First-principles data

Mg$_{6}$ZnVO$_{8}$ in P4/mmm, 600 K by r2SCAN+U → cubic anharmonic force as a percentage of the harmonic force at classical thermal displacements 19, % of heat-carrying phonon scattering from 4ph processes 12
Hf3NiRh2Al3 in P-62m by r2SCAN meta-GGA → resistivity × MFP, worst axis 42.6 ×10⁻¹⁶ Ω m²
HgGa$_{4}$P$_{4}$Se in R3m, selenium-site fluorine (FSe) by r2SCAN with HSE06 band edges → (-/+) charge transition level above the VBM 0.62 eV, (-/+) charge transition level below the CBM 1.01 eV
Fr$_{2}$Fe$_{3}$F$_{8}$ in C2/m by r2SCAN+U → closest Fe–F contact distance 2.02 angstrom, closest Fr–F contact distance 2.90 angstrom
SrMgHfPt$_{2}$ in I$\bar{4}$m2, platinum-site cobalt (CoPt), site fraction 1/10 by PET-OMat-S (machine-learned potential) → energy of substitution 2.28 eV
4H-SiC(000$\bar{1}$) with a ZrRu overlayer by r2SCAN with HSE06 band edges (remark: this method failed its lab check) → Φ$_{Bn}$ 1.77 eV, Φ$_{Bp}$ 1.37 eV
LaRu$_{2}$Ga$_{2}$ in I4/mmm by r2SCAN meta-GGA → V/N 18.8 A^3/atom
Li2C2 in Immm by r2SCAN meta-GGA → C–C nearest-neighbor distance 1.25 angstrom, closest Li–C contact distance 2.20 angstrom
K2ScCrSe4 in P2/m by r2SCAN+rVV10 → m$_{e}$* 1.10 m_e
Mg$_{3}$Ga$_{3}$Sn in Cmmm by r2SCAN meta-GGA → Ga–Ga nearest-neighbor distance 2.71 angstrom, closest Mg–Ga contact distance 2.81 angstrom, closest Mg–Sn contact distance 2.92 angstrom
YMgAlGe2 in P3m1 by r2SCAN meta-GGA → elastic constant C$_{11}$ 142 GPa, elastic constant C$_{12}$ 43.2 GPa, elastic constant C$_{13}$ 36.5 GPa, elastic constant C$_{33}$ 130 GPa, elastic constant C$_{44}$ 56.8 GPa, elastic constant C$_{14}$ 5.8 GPa
Ti2TaW3 in P3m1 by HSE06 hybrid DFT → mean density of states in a window of roughly ±0.2 eV centred on E$_{F}$ 0.639 states/eV per atom
TaIrCuGa in F-43m by r2SCAN meta-GGA → band-gap shift per unit pressure 4.7 meV/GPa, calculated ∂E$_{g}$/∂(ln V) -1.05 eV, calculated a$_{V}$ (lowest direct gap) -1.30 eV, bulk modulus of elasticity 225 GPa
Cd (elemental cadmium) in Fm$\bar{3}$m by r2SCAN+rVV10 → V/N 21.1 A^3/atom; vs measured: Cd (P63/mmc): volume 21.59 Å³/atom (diffraction)
InTiSbO$_{6}$ in P$\bar{3}$1c, electron carriers by r2SCAN + spin-orbit coupling → thermopower S with 1e+18 carriers/cm³ at 600 K -734 μV/K, thermopower S with 1e+19 carriers/cm³ at 600 K -536 μV/K, thermopower S with 1e+20 carriers/cm³ at 600 K -347 μV/K, thermopower S with 1e+21 carriers/cm³ at 600 K -184 μV/K
amorphous (In$_{2}$O$_{3}$)$_{0.681}$(GeO$_{2}$)$_{0.319}$ by r2SCAN+rVV10 (remark: a learned potential made the glass; this method failed its lab check; its conductivities tend to be low) → Allen-Feldman thermal conductivity at 600 K 0.855 W/m·K